{"compound": "Br2I4K2Pu", "space_group": "C2/m", "method": "r2SCAN+U", "nearest neighbours (Pu–Br) [Å]": 2.76, "nearest neighbours (Pu–I) [Å]": 3.00, "nearest neighbours (K–Br) [Å]": 3.31}
{"compound": "CScSnTi", "space_group": "P6_3mc", "method": "r2SCAN meta-GGA", "interband ε2 (3 eV)": 12, "interband ε2 (5 eV)": 9.1}
{"compound": "Ca4CuGa", "space_group": "I422", "method": "r2SCAN meta-GGA", "electrons per atom (filled shells, Cu 3d)": 9.9, "band centre from the Fermi level (filled shells, Cu 3d) [eV]": -2.79, "electrons per atom (filled shells, Ga 4s)": 1.7, "band centre from the Fermi level (filled shells, Ga 4s) [eV]": -5.85, "electrons per atom (filled shells, Ga 4p)": 3.4, "band centre from the Fermi level (filled shells, Ga 4p) [eV]": -1.42}
{"compound": "gamma′-Fe4N", "space_group": "Pm-3m", "measured": "saturation moment per atom = 1.772 μB (powder, magnetization)", "method": "r2SCAN meta-GGA", "net moment [μB/atom]": 2.2}
{"compound": "GeS2Se3Y6", "space_group": "C2/m", "method": "r2SCAN meta-GGA", "unscreened plasma energy of free electrons [eV]": 4.23, "least unscreened plasma energy over polarisations [eV]": 3.69, "lowest plasmon [eV]": 1.93, "width of clear window above plasmon [eV]": 0.00, "sunlight absorbed by an opaque piece [%]": 48, "daylight through a 10 nm film [%]": 66}
{"compound": "MnRh4Ti5", "space_group": "P4/mmm", "method": "r2SCAN meta-GGA", "remark": "metallic, and in good metals electrons carry most of the heat", "bulk over shear modulus": 2.67, "longitudinal sound speed [km/s]": 5.99, "transverse sound speed [km/s]": 2.99, "mean sound speed [km/s]": 3.36, "Debye temperature [K]": 411, "minimum lattice thermal conductivity [W/(m K)]": 1.1}
{"compound": "C10H8Cl2N8Zn", "space_group": "Cc", "method": "r2SCAN+rVV10 shifted to the HSE06 gap", "refractive index at 589 nm (along b)": 1.69, "refractive index at 589 nm (at 26° from a)": 1.83, "refractive index at 589 nm (at 32° from c)": 1.95}
{"compound": "N2S3Y4", "space_group": "Pnnm", "system": "P substitutional on S, Wyckoff site 4g, x = 0.3, y = 0.8, z = 0, growth conditions minimizing the defect's E_form", "method": "r2SCAN with HSE06 band edges", "formation energy with Fermi level at valence band top (charge 0) [eV]": 1.88, "formation energy with Fermi level at valence band top (charge -1) [eV]": 2.52}
{"compound": "C7H7Ag2BrO8S", "space_group": "P-1", "method": "r2SCAN+rVV10", "energy of formation [eV/atom]": -0.6}
{"compound": "AlFe6Si5", "space_group": "Immm", "method": "r2SCAN meta-GGA", "plasma frequency [eV]": 4.42, "rms Fermi velocity [×10⁵ m/s]": 7.56, "resistivity times mean free path [×10⁻¹⁶ Ω m²]": 19.2, "lowest plasma frequency [eV]": 4.37, "highest plasma frequency [eV]": 4.45, "resistivity times mean free path along best axis [×10⁻¹⁶ Ω m²]": 18.9}
{"compound": "C11H11NOS2", "space_group": "P-1", "method": "r2SCAN+rVV10", "bulk modulus [GPa]": 13}
{"compound": "TeO2(101) [P4_12_12] with a CrB(010) [Cmcm] overlayer", "method": "r2SCAN+rVV10", "remark": "this method failed a lab check: work of separation", "work of separation [J/m²]": 2.07}
{"compound": "InN6Ta3", "space_group": "P-31m", "method": "r2SCAN meta-GGA", "density [g/cm³]": 9.11, "energy above competing phases [meV/atom]": 339, "cohesive energy [eV/atom]": 6.20}
{"compound": "AsCuPtSe2", "space_group": "Cmc2_1", "method": "r2SCAN meta-GGA", "states at the Fermi level per eV per atom of its element (Cu 3d)": 0.062, "states at the Fermi level per eV per atom of its element (Pt 5d)": 0.11, "states at the Fermi level per eV per atom of its element (As 4s)": 0.032, "states at the Fermi level per eV per atom of its element (As 4p)": 0.045, "states at the Fermi level per eV per atom of its element (Se 4p)": 0.098}
{"compound": "α-oxygen", "system": "at 6 GPa", "method": "BLYP+D3", "lowest optical phonon at the zone centre (negative if imaginary) [cm⁻¹]": 45.94}
{"compound": "HgMg5Se4Te2", "space_group": "P3m1", "method": "TM", "volume [Å³/atom]": 29}
{"compound": "O7Se2Tb2", "space_group": "P4_2/ncm", "method": "r2SCAN meta-GGA", "electron density of states mass [m_e]": 1.7, "effective density of conduction states at 300 K [per cm³]": 5.5e+19, "distance to the next conduction band [eV]": 0.12, "hole mass [m_e]": 2.5, "hole density of states mass [m_e]": 7.2, "effective density of valence states at 300 K [per cm³]": 4.9e+20}
{"compound": "Pd5Ti4Zn", "space_group": "P4/mmm", "method": "r2SCAN meta-GGA", "net moment [μB/atom]": 0.0}
{"compound": "InLa4Zn", "space_group": "C2/m", "method": "r2SCAN meta-GGA", "site moments (Zn) [μB]": -0.09, "site moments (In) [μB]": -0.04}
{"compound": "CaCu5In", "space_group": "I-4m2", "method": "r2SCAN meta-GGA", "permittivity at 633 nm (ε1)": -15, "permittivity at 633 nm (ε2)": 9.5}
{"compound": "Ga3IrSr2", "space_group": "P6_3/mmc", "method": "r2SCAN meta-GGA", "mean Bader charge (Sr) [e]": 1.28, "mean Bader charge (Ir) [e]": -1.53, "mean Bader charge (Ga) [e]": -0.34}
{"compound": "BaNi", "space_group": "P6_3/mmc", "method": "r2SCAN meta-GGA", "lowest optical phonon at the zone centre (negative if imaginary) [cm⁻¹]": 40.48}
{"compound": "MgO6Sr2Ta", "space_group": "Fm-3m", "method": "r2SCAN meta-GGA", "calculated whole band gap of the insulating spin [eV]": 5.01}
{"compound": "Al2PdTi", "space_group": "P4/mmm", "method": "r2SCAN meta-GGA", "mean Bader charge (Ti) [e]": 1.12, "mean Bader charge (Pd) [e]": -2.08, "mean Bader charge (Al) [e]": 0.48}
{"compound": "SrVAsO6", "space_group": "P-31c", "system": "holes", "method": "r2SCAN + spin-orbit coupling", "remark": "The holes are so heavy that they may hop rather than move in bands, which the calculation assumes", "Seebeck coefficient at 300 K (doping 1e+18 per cm³) [μV/K]": 774, "Seebeck coefficient at 300 K (doping 1e+19 per cm³) [μV/K]": 576, "Seebeck coefficient at 300 K (doping 1e+20 per cm³) [μV/K]": 378, "Seebeck coefficient at 300 K (doping 1e+21 per cm³) [μV/K]": 190}
{"compound": "Cu3Au3Nb2Te8", "space_group": "R3m", "method": "HSE06 hybrid DFT", "calculated least direct gap [eV]": 1.72}
{"compound": "La2O6SrZr", "space_group": "R3", "method": "r2SCAN meta-GGA", "remark": "signs depend on the cell's orientation", "ions' part of the Pockels coefficient (r13) [pm/V]": -2.80, "ions' part of the Pockels coefficient (r11) [pm/V]": -1.83, "ions' part of the Pockels coefficient (r51) [pm/V]": -0.89, "ions' part of the Pockels coefficient (r22) [pm/V]": -0.68, "ions' part of the Pockels coefficient (r33) [pm/V]": -0.33, "ions' part of the Pockels coefficient (r41) [pm/V]": -0.01}
{"compound": "Hf6NbRh5", "space_group": "Immm", "method": "r2SCAN meta-GGA", "mean Bader charge (Hf) [e]": 1.45, "mean Bader charge (Nb) [e]": -0.53, "mean Bader charge (Rh) [e]": -1.63}
{"compound": "Cl6RbTl5", "space_group": "C2/m", "method": "r2SCAN+rVV10 shifted to the HSE06 gap", "refractive index at long wavelengths": 1.99, "electronic permittivity": 3.97, "refractive index at 589 nm": 2.07, "birefringence at long wavelengths": 0.001, "birefringence at 589 nm": 0.001, "Abbe number": 18}
{"compound": "LaLu2Cu", "space_group": "P4mm", "method": "WC", "density of states within about 0.2 eV of the Fermi level [states/eV per atom]": 1.357, "mean Fermi velocity [10⁵ m/s]": 2.715}
{"compound": "Al2Ir3Mn (10-10) surface", "space_group": "P-3m1", "system": "slab thickness = 7.3 Å", "method": "r2SCAN meta-GGA", "density of states within about 0.2 eV of the Fermi level [states/eV per atom]": 0.553, "spin polarisation near the Fermi level [%]": 18.30, "largest spin moment on one atom [μB]": 3.723}
{"compound": "F7Hg3K", "space_group": "C2/m", "method": "r2SCAN meta-GGA", "mean electron mass [m_e]": 0.44}